Simulation summary

alpha-PbO2-type tin(IV) oxide (No. 60), Au_Sn, 12.5% Au by GGA-PBEsol (remark: doubtful) -> calculated widest gap near the Fermi level 0.667 eV [experiment: SnO2 (Pbcn): band gap 3.74 eV (film, optical transmission)]
Bi2MnCa (No. 129), Bi 4f core electrons, reference: bismuth, in space group 166 by r²SCAN -> binding energy from the Fermi level 156.56 eV, binding energy shift -0.44 eV, initial state part of the shift -0.40 eV, screening part of the shift -0.05 eV
InxGa1−xAs (x = 0.4375)/In0.4375Al0.1875Ga0.375As0.875Sb0.125 heterojunction on In0.375Al0.625As(001) by HSE06 + SOC -> electron barrier from the first layer into the second 0.222 eV, hole barrier from the first layer into the second -0.119 eV, calculated first layer's gap 0.719 eV, calculated second layer's gap 0.822 eV
MgFeF5 (P21/c), at 300 K by r2SCAN+U -> lattice thermal conductivity 2.3 W/(m K), isotopically pure lattice thermal conductivity 2.3 W/(m K), lattice thermal conductivity in 100 nm grains 2.1 W/(m K), lattice thermal diffusivity 0.83 mm²/s, isochoric heat capacity 2.81 MJ/(m³ K), heat capacity weighted anharmonic linewidth percent of frequency 4.6
AlZn2Sc (No. 40) by r²SCAN -> permittivity at 633 nm (ε1) -5.7, permittivity at 633 nm (ε2) 21
CuRh2Ge (No. 225) by r²SCAN -> elastic constant (C11) 304 GPa, elastic constant (C12) 187 GPa, elastic constant (C44) 94.5 GPa
In5RhCe(001) surface (No. 123) by r²SCAN -> surface energy 0.86 J/m2
CsHIF7 (P-1) by HSE -> calculated least direct gap 6.44 eV, calculated band gap with spin-orbit coupling 6.07 eV, calculated least direct gap with spin-orbit coupling 6.07 eV
amorphous Al0.37Si0.34La0.29O1.67 by r2SCAN+rVV10 (remark: a learned potential made the glass) -> mean Born charge (Al) 2.76 e, mean Born charge (La) 3.97 e, mean Born charge (O) -1.95 e, mean Born charge (Si) 3.19 e
ferroelectric LiNbO3 (R3c), Al on Li's site by HSE (remark: further charges may be stable) -> zero phonon line (hole capture at charge +1) 4.38 eV, relaxation energy (hole capture at charge +1) 0.69 eV, mean phonon energy (hole capture at charge +1) 89 meV, lower bound on the Huang Rhys factor (hole capture at charge +1) 7.7, classical barrier to nonradiative capture (hole capture at charge +1) 4.92 eV, emission peak if radiative (hole capture at charge +1) 3.69 eV
RhLa3O6 (No. 148) by HSE -> calculated least direct gap 3.32 eV
GaO (gallium(II) oxide) (No. 44) by r²SCAN -> volume 15.3 Å³/atom
Na2SO4 (disodium sulfate) (No. 63), electrons in the conduction band by r2SCAN + SOC -> highest power factor over relaxation time (300 K) 3.0 ×10¹⁰ W/(m K² s), highest power factor over relaxation time (600 K) 8.5 ×10¹⁰ W/(m K² s), highest power factor over relaxation time (900 K) 15 ×10¹⁰ W/(m K² s)
Sc3GaO6 (R-3), Mg on Ga's site, site 3b at 0 0 0.5 by r2SCAN with HSE06 band edges (remark: further charges may be stable) -> transition level above valence band (0/-1) 0.83 eV, transition level below conduction band (0/-1) 5.43 eV
scheelite-type HfGeO4 (001) with a half-Heusler YPtSb (100) overlayer by r2SCAN+rVV10 -> work of separation 1.21 J/m², shortest distance across 2.40 Å, interface dipole 0.24 eV
WNiSrBaO6 (No. 216) by r2SCAN+U -> distance to the next valence band of its spin 0.00 eV
PbMg4S3Se2 (C2/m) by r²SCAN -> mean electronic relative permittivity 6.558, long-wavelength refractive index (mean over directions) 2.561
Sn2Al3RhSc3 (No. 189) by r²SCAN -> states at the Fermi level 0.30 per eV per atom
Y4Zr3O12 (P-1), O vacancy, site 2i at 0.17 0.43 0.57, in the growth that favours it most by r2SCAN with HSE06 band edges (remark: further charges may be stable) -> formation energy with Fermi level in mid gap -1.21 eV
LaGa4Al2 (Immm) by r²SCAN -> resistivity times mean free path along worst axis 107 ×10⁻¹⁶ Ω m²
AuPd2Mg3Y3 (No. 189) by r²SCAN -> bulk modulus 76 GPa
AlIrHfMg (No. 216) by GGA-PBEsol -> lowest optical phonon at the zone centre (negative if imaginary) 138.0 cm⁻¹
Zn4Sr3Ge4 (No. 71) by r²SCAN -> resistivity times mean free path along worst axis 137 ×10⁻¹⁶ Ω m²
Ba2YFe3O8 (P4/mmm), (101) surface, ending in half a plane of O over O and BaFe by r2SCAN+U -> outer atoms move out from slab middle (O) 0.00 Å
GeV2O4F2 (No. 62) by r2SCAN+U -> magnetic moment 0.00 μB/atom
SnCdK2TeSeS2 (No. 9) by r2SCANh -> formation energy -0.95 eV/atom
Ru3PuB2 (No. 191) by r²SCAN -> magnetisation 0.61 T, spin polarisation at Fermi level 60 %
ThSb (Pm-3m) by r²SCAN -> formation energy -0.93 eV/atom
GaRh5Ti2 (No. 55) by r²SCAN -> electrons per atom (filled shells, Ti 3d) 2.7, band centre from the Fermi level (filled shells, Ti 3d) -2.63 eV, electrons per atom (filled shells, Rh 4d) 8.3, band centre from the Fermi level (filled shells, Rh 4d) -2.83 eV, electrons per atom (filled shells, Ga 4s) 1.1, band centre from the Fermi level (filled shells, Ga 4s) -7.48 eV
InOF (indium oxide fluoride) (No. 70), valence-band holes by r2SCAN + SOC -> Seebeck coefficient at 600 K (doping 1e+18 per cm³) 680 μV/K, Seebeck coefficient at 600 K (doping 1e+19 per cm³) 483 μV/K, Seebeck coefficient at 600 K (doping 1e+20 per cm³) 298 μV/K, Seebeck coefficient at 600 K (doping 1e+21 per cm³) 165 μV/K
NiMg2Ge (No. 194) by HSE -> calculated band gap 0.00 eV
delafossite copper scandium oxide (No. 166), Cl_O, in the growth that favours it most by r2SCAN with HSE06 band edges (remark: further charges may be stable) -> formation energy with Fermi level in mid gap 2.78 eV